Simulation summary

Task: estimate the hybrid DFT (HSE06) result for CaGa₂As₂ [R3̄m].
Answer: calculated Eg (direct) 0.51 eV and calculated band gap in the presence of spin-orbit coupling 0.40 eV

Task: estimate the r²SCAN+U+rVV10 result for Cs₂MnBr₄Cl₂ [I4/mmm].
Answer: ΔEf -1.5 eV per atom

Q: What does DFT (r2SCAN) give for HfTi₂Ga [P4/mmm]?
A: The magnitude of the spin contribution to the titanium magnetic moment in the presence of SOC is 0.66 μB.

Q: What does r²SCAN+rVV10 give for tetragonal TlS [I4/mcm]?
A: The electron band mass is 0.33 m_e.
Experiment gives it an electron mass of 0.07 m_e (tetragonal).

Task: estimate the r²SCAN+rVV10 result for Ca(O₂)₂ [P2/m].
Answer: me* at 8° from the (100) plane normal 14 m_e and effective mass of electrons at an angle of 8° to the crystallographic c axis 21 m_e

Task: estimate the r²SCAN + spin-orbit coupling result for Ba₆AuP₃ [P2₁/m].
Answer: valence-band spin splitting 0.00 meV, valence-band spin-splitting constant 0.00 eV Å, conduction-band spin splitting Δc 0.00 meV and CB spin-splitting coefficient α 0.00 eV Å

Task: estimate the r²SCAN+D3(BJ) result for S [P2₁/c] (-3.6% biaxial strain in the (100) plane).
Answer: lattice parameter a 10.07 Å, unit cell dimension b 7.420 Å, c 8.990 Å, calculated density 2.260 g/cm^3, mean NN distance 2.002 Å and min. S–1NN distance 1.974 Å
Experimentally, S (P21/c) has a = 9.68, b = 7.641, c = 9.409 Å (163 K, X-ray structure analysis, on the paper's own axes). Experimentally, unstrained S (monoclinic β, P21/c) has a density of 2 g/cm³.

Q: What does r²SCAN+rVV10 give for La₆Os₂PtBr₃ [C2/m]?
A: The electronic density of states at the Fermi level N(EF) is 0.38 per eV per atom.

Task: estimate the DFT (r2SCAN) result for SrPtCu [Imma].
Answer: σ_abs/V for a small spherical nanoparticle in water at λ = 400–700 nm 20 μm²/μm³ and σ_abs/V for a small spherical nanoparticle in water at λ = 700–1350 nm 5.0 μm²/μm³

Q: What does DD-RSH-CAM give for interstitial nitrogen in Ba₂VN₃ [Cmce]?
A: The ε(2+/+) − Ev is 0.45 eV, the Ec − ε(2+/+) is 2.39 eV, the ε(+/0) − Ev is 0.91 eV, the donor ionization energy (+/0) is 1.93 eV, the acceptor ionization energy (0/-) is 2.10 eV and the Ec − ε(0/-) is 0.75 eV.

Q: What does r²SCAN+rVV10 give for TbAl3Cl12 [P3112] (remark: 4f levels left out)?
A: The E_above_hull is 39 meV/atom and the calculated density is 2.33 g/cm^3.

Task: estimate the DFT (r2SCAN) result for CaRuSn [P4/nmm].
Answer: spectral width of the indefinite-permittivity range 0.00 eV and absorptive part ε2 of the interband dielectric function averaged from 800 to 2500 nm 23

Task: estimate the spin-polarised G0W0 from HSE06 (with PBEsol+U's spin-orbit coupling added) result for Ruddlesden–Popper Sr₃V₂O₇.
Answer: conduction band edge spin splitting (HSE06+G0W0 with SOC) 0.00 eV, G0W0(HSE06) quasiparticle gap including SOC 2.26 eV and onset of unoccupied d states measured from EC (G0W0+SOC, HSE06 starting point) 0.00 eV

Q: What does DFT (r2SCAN) give for Ti₂GaSi₃ [Amm2]?
A: The colour parameter L* is 76, the CIELAB red-green coordinate a* is 0.00, the CIELAB b* is -1 and the chroma (C*ab) is 1.

Task: estimate the DFT (r2SCAN) result for Ba₂HfRuSiO₃ [P4/nmm].
Answer: calculated density 7.29 g/cm^3, E_hull (compound itself excluded from the hull) 100 meV/atom, energy of cohesion 6.16 eV per atom and density of states at the Fermi level 0.22 per eV per atom

Task: estimate the DFT (r2SCAN) result for La₂RuZn₆ [C2/m].
Answer: shear modulus G 22.7 GPa, elastic modulus 60.9 GPa, negative ratio of transverse to axial strain 0.34, calculated density 7.34 g/cm^3, inverse volume compressibility 55.3 GPa and universal elastic anisotropy (AU) 8.6

Task: estimate the DFT (r2SCAN) result for ZrZnPbAl [Pmmm] (-2.4% biaxial strain in the (001) plane, other dimensions held).
Answer: mean NN distance 2.889 Å, min. Pb–1NN distance 2.889 Å and largest Pb–ligand distance in the first coordination shell 3.034 Å

Q: What does DFT (r2SCAN) give for Ta₄MnRu₃ [Pmmm]?
A: The ΔEf is -0.3 eV per atom.

Task: estimate the r²SCAN+rVV10 result for AgTeS₂ [Pmn2₁].
Answer: stiffness coefficient c44 26.9 GPa, stiffness coefficient c55 14.7 GPa and stiffness coefficient c66 5.0 GPa

Q: What does r²SCAN+rVV10 give for YMgInTe₃ [Cmcm] (remark: without LO-TO splitting)?
A: The highest optical phonon frequency at Γ is 289 cm⁻¹.

Task: estimate the r²SCAN + spin-orbit coupling result for BaAgBiTe3 [P21/m].
Answer: valence-band spin splitting 0.00 meV, valence-band spin-splitting constant 0.00 eV Å, conduction-band spin splitting Δc 0.00 meV and CB spin-splitting coefficient α 0.00 eV Å

Task: estimate the PET-OMAD-S (machine-learned potential) result for In₃AlP₃Sb [Pm].
Answer: Debye temperature from elastic constants 268.3 K

Q: What does DFT (r2SCAN) give for the (210) surface of Co2FeSi [Fm-3m]?
A: The surface energy γ is 2.7 J/m^2.

Task: estimate the HSE06 + spin-orbit coupling result for conduction electrons in Ag₂SnTe₃ [Cmc2₁].
Answer: S at carrier concentration 1e+18 cm⁻³ and T = 900 K -171 uV/K, S at carrier concentration 1e+19 cm⁻³ and T = 900 K -263 uV/K, S at carrier concentration 1e+20 cm⁻³ and T = 900 K -186 uV/K and S at carrier concentration 1e+21 cm⁻³ and T = 900 K -83 uV/K

Q: What does DFT (r2SCAN) give for Sr2CeThN4 [P2/m]?
A: The average volume of strontium atoms by Bader partitioning is 17.8 Å^3, the average volume of cerium atoms by Bader partitioning is 17.3 Å^3, the average volume of thorium atoms by Bader partitioning is 19.2 Å^3 and the average volume of nitrogen atoms by Bader partitioning is 17.4 Å^3.

Q: What does DFT (r2SCAN) give for Zr₂TiSnO₈ [P2] (remark: without LO-TO splitting)?
A: The highest optical phonon frequency at Γ is 774 cm⁻¹.

Task: estimate the DFT (r2SCAN) result for NbWMoMn [F4̄3m].
Answer: colour parameter L* 82, CIELAB red-green coordinate a* 2, CIELAB b* -2 and chroma (C*ab) 3

Task: estimate the DFT (r2SCAN) result for Sr₂Ag₂AsBi [P3m1] (remark: doubtful).
Answer: mean atomic volume 28 Å³/atom

Task: estimate the DFT (r2SCAN) result for Sc₂WN₄ [Pbam].
Answer: calculated density 7.07 g/cm^3 and energy of cohesion 6.37 eV per atom

Q: What does DFT (PBEsol) give for RbSnGaF₆ [P1] (on the lattice of RbSnAlF6) (remark: doubtful)?
A: The calculated energy gap is 4.4 eV.

Q: What does r²SCAN+U and HSE06 give for Mn2ZrWO8 [Cmmm]?
A: The static dielectric constant κ is 29.

Task: estimate the DFT (PBEsol) result for SrPdH₆ [R3̄m] (-2.25% uniaxial strain along [0001], other dimensions held).
Answer: lowest ω_opt(Γ) (< 0 if imaginary) 95.99 cm⁻¹, direction-averaged optical dielectric constant 6.211, directionally averaged long-wavelength refractive index 2.492 and birefringence n∥ − n⊥ relative to the optic axis 0.103